Simulation summary

La₂Ru₂RhGe (space group C2/m) was studied in DFT-r2SCAN, where its incompressibility equals 131 GPa.
Within r2SCAN+U+rVV10, CsMgMn₂I₈ (space group R3̄) is found to have a density of electronic states at εF of 0.61 per eV per atom.
Within r2SCAN+U, FeSb3(PO4)6 (space group R3) is found to have an elastic constant C11 of 131 GPa, an elastic constant C12 of 16.1 GPa, an elastic constant C13 of 50.7 GPa, an elastic constant C33 of 113 GPa, an elastic constant C44 of 58.5 GPa and an elastic constant C14 of -8.4 GPa.
Within DFT-r2SCAN, Ag₇Au₂Al₂ (space group C2/m) is found to have a n(Ag 4d) per atom summed over filled states of 9.8, an occupied Ag 4d band centre relative to EF of -4.90 eV, a n(Au 5d) per atom summed over filled states of 9.6, an occupied Au 5d band centre relative to EF of -5.34 eV, a n(Al 3p) per atom summed over filled states of 2.6 and an occupied Al 3p band centre relative to EF of -3.88 eV.
Cs₂AgYBr₆ (space group Fm3̄m) was studied in r2SCAN+rVV10, where its theoretical dE_g^dir/d ln V equals 2.02 eV and its bulk modulus −V(∂P/∂V) equals 27.7 GPa.
LiCuFeO4 (space group Imma) was studied in r2SCAN+U, where its magnitude of CQ(Cu) equals 88.1 MHz, its highest nuclear quadrupole resonance frequency of copper equals 44.4 MHz, its EFG tensor eigenvalue Vzz for Fe equals -4.23 ×10²¹ V/m² and its quadrupole asymmetry parameter for iron equals 0.74.
FrLi₃S₂ (space group C2/m) was studied in DFT-HSE06, where its theoretical band-gap energy equals 3.76 eV.
Within DFT-r2SCAN, BaMgIrSi (space group P4/nmm) is found to have a spectral position of the reflectivity minimum of 430 nm and a reflectance at the dip minimum of 30 %.
Within DFT-r2SCAN, Ag(HF)(NO3) (space group P212121) is found to have an incompressibility of 29 GPa.
Within DFT-r2SCAN, Cd2Ga2Sn3 (space group P-1) is found to have a density of states within about 0.2 eV of the Fermi energy of 0.372 states/eV per atom.
A pair made of C substituting for As and a vacant Ga site in GaAs was studied in DFT-HSE06 (remark: C_As–v_Ga can rearrange into a lower defect; v_Ga can rearrange into a lower defect), where its association energy ((C_{As}–Va_{Ga})⁻ from C_{As}⁻ + Va_{Ga}⁰, positive = bound) equals -0.09 eV, its association energy ((C_{As}–Va_{Ga})²⁻ from C_{As}⁻ + Va_{Ga}⁻, positive = bound) equals -0.34 eV and its association energy ((C_{As}–Va_{Ga})³⁻ from C_{As}⁻ + Va_{Ga}²⁻, positive = bound) equals -0.51 eV.
As measured, BaFe2Se3 (Pnma) has a bulk modulus of 33 GPa (powder, synchrotron X-ray diffraction in a diamond anvil cell with helium). BaFe₂Se₃ (space group Pm) was studied in r2SCAN+rVV10, where its shear modulus G equals 16.8 GPa, its E equals 44.1 GPa, its Poisson's coefficient ν equals 0.31, its mass density equals 5.45 g/cm^3, its bulk modulus −V(∂P/∂V) equals 36.5 GPa and its A^U equals 0.98.
Within DFT-r2SCAN, BeTe(110) covered by YSn₃ is found to have an interface energy of -0.12 J/m2.
PbSi₆CGe₆ (space group R3m) was studied in DFT-r2SCAN, where its mass density equals 4.652 g/cm^3, its ⟨dNN⟩ equals 2.362 Å, its a-axis lattice constant equals 3.883 Å, its lattice constant c equals 67.54 Å and its mean distance between the Pb site and its first-shell neighbors equals 2.305 Å.
Within r2SCAN+rVV10 with HSE06 band edges, Fe on In's site in CuAu-ordered InAlAs2 (space group P-4m2) (in the growth that favours it most) is found to have a defect formation energy ΔHD,q (q = +2, EF = EV) of 1.95 eV, a defect formation energy ΔHD,q (q = +1, EF = EV) of 1.36 eV, a defect formation energy ΔHD,q (q = 0, EF = EV) of 1.05 eV, a defect formation energy ΔHD,q (q = -1, EF = EV) of 1.90 eV and a defect formation energy ΔHD,q (q = -2, EF = EV) of 3.82 eV.
The (110) facet of Pb₂SeTe (space group P2/m) (slab thickness = 7.7 Å) was studied in DFT-PBEsol, where its surface electron affinity χ equals 4.16 eV.
Within DFT-PBEsol, Fe₂Co₃Pt (space group P3̄m1) (under uniaxial strain of +1.2% in the [0001] direction) is found to have an a-axis lattice constant of 3.996 Å, a lattice constant c of 5.071 Å, a mass density of 11.45 g/cm^3, a ⟨dNN⟩ of 2.408 Å, a shortest bond length from Co to its first coordination sphere of 2.354 Å and a maximum distance from Co to its first-shell neighbors of 2.713 Å.
Within DFT-r2SCAN, CaMg6ZnO8 (space group P4/mmm) is found to have a mean Bader effective charge QB of Ca of 1.48 e, a mean Bader effective charge QB of Mg of 1.75 e, a mean Bader effective charge QB of Zn of 1.30 e and a mean Bader effective charge QB of O of -1.66 e.
Ga₄AlN₂As₃ (space group R3m) was studied in DFT-HSE06, where its density of states within about 0.2 eV of the Fermi energy equals 0.056 states/eV per atom.
Within DFT-r2SCAN, CuHg₂GaS₄ (space group I4̄) is found to have a hole eff. mass (ab plane) of 0.97 m_0 and a c-axis hole mass mh,c of 0.90 m_0.
C24H16Br4Cu2FeN8 (space group P-1) was studied in r2SCAN+rVV10, where its mean atomic volume equals 11.6 Å³/atom.
Within DFT-r2SCAN, the (001) surface of Pd3Te2 (space group Cmcm) (ending in half a plane of Te over Pd) is found to have a surface energy γ of 0.72 J/m2.
Within revTPSS, Fe₅Al₄Si (space group R3̄m) is found to have a formation energy from the elements of -0.38 eV atom⁻¹.
Bi₂TeS₂ (space group R3m) was studied in HSE06 with spin–orbit coupling, where its undoped thermopower at 300 K with ∇T along a equals -231 μV K⁻¹, its undoped thermopower at 600 K with ∇T along a equals -139 μV K⁻¹ and its undoped thermopower at 900 K with ∇T along a equals -109 μV K⁻¹.
Within r2SCAN+rVV10, Pm-3m ZrRh3(100) on Fm-3m MgSe(100) (remark: this method failed a lab check: work of separation) is found to have an ideal work of separation of 2.18 J/m2.
CsBa2SnS4Cl (space group I4/mcm) (at 300 K) was studied in r2SCAN+rVV10, where its lattice component of thermal conductivity (κl) equals 1.2 W/(m K), its κL (isotopically pure) equals 1.2 W/(m K), its lattice thermal conductivity of a polycrystal with 100 nm grains equals 0.90 W/(m K), its thermal diffusivity due to phonons equals 0.88 mm²/s, its CV equals 1.31 MJ/(m³ K) and its anharmonic phonon line width in % of frequency (heat-capacity-weighted average) equals 3.2.
La₄RhIrTe₂ (space group P2/m) was studied in r2SCAN+rVV10, where its L* value equals 69, its a* (CIELAB colour) equals 2, its b* equals -7 and its metric chroma C*ab equals 7.
Within r2SCAN+U, Zn₂MnTeO₆ (space group C2/c) (T = 600 K) is found to have a cubic anharmonic force as a percentage of the harmonic force at classical thermal displacements of 22, a four-phonon share of heat-carrying phonon scattering in per cent of 10 and a percentage contribution of tunneling to thermal conductivity of 12.
La3Zn4Si4 (space group Immm) was studied in DFT-r2SCAN, where its interband contribution to ε2 at 0.5 eV equals 28, its interband contribution to ε2 at 0.75 eV equals 27, its interband contribution to ε2 at 1 eV equals 27, its interband contribution to ε2 at 1.25 eV equals 28, its interband contribution to ε2 at 1.5 eV equals 23 and its interband contribution to ε2 at 2 eV equals 19.
The dilute limit of In doping in Ag was studied in DFT-r2SCAN (remark: it replaces Ag), where its ΔH_sol (elemental solute reference) equals -0.24 eV, its solution energy E_sol at solute saturation equals 0.01 eV, its solute-induced volume change equals 4.2 Å³ per solute atom and its strongest impurity–vacancy binding energy (vacancy on a neighbouring site) equals 0.09 eV.
TlAgTe(001) with a RuO₂(100) overlayer was studied in r2SCAN+rVV10, where its minimum interfacial distance equals 2.16 Å and its interface dipole equals 1.12 eV.
Within SevenNet-0 (machine-learned potential), Ag₃ReF₇ (space group Cm) is found to have a mean atomic volume of 16.4 Å³/atom.